Computed values

cubic boron monoarsenide (BAs) by PBE => mean linear thermal expansion coefficient at 300 K 4.356 10⁻⁶/K, mean Grüneisen parameter at 300 K 0.838, heat capacity at constant pressure at 300 K 34.84 J/(mol K), entropy at 298.15 K 31.90 J/(mol K) [lab value: linear thermal expansion coefficient = 3.6 10⁻⁶/K (zinc blende, 300 K, single-crystal XRD plus neutron powder diffraction), Grüneisen parameter = 0.82 (cubic), heat capacity = 34.98 J/(mol K) (300 K, handbook value), standard entropy = 31.5 J/(mol K) (298 K)]
KNaSO4 (Cmcm, #63) by a learned potential, harmonic, at constant volume, on a structure that the potential relaxed and DFT didn't => harmonic heat capacity at 298 K by a learned potential 123.2 J/(mol K)
tetragonal thallium indium selenide (TlInSe2), element: Tl by PBEsol, harmonic => ratio of the lowest phonon gap's upper edge to its lower (1 if there is no gap) by PBEsol 1.22, zero-point energy by PBEsol 18.6 meV per atom, vibrational entropy at 298 K by PBEsol 198.4 J/(mol K), mean frequency of Tl's vibrations by PBEsol 39 cm⁻¹, mean force constant of Tl by PBEsol 22 N/m
PuCo3B2 (P6/mmm, #191) by PBEsol, harmonic => ratio of the lowest phonon gap's upper edge to its lower (1 if there is no gap) by PBEsol 1.15, zero-point energy by PBEsol 54.6 meV per atom, vibrational entropy at 298 K by PBEsol 147.6 J/(mol K), harmonic heat capacity at 298 K by PBEsol 123.0 J/(mol K)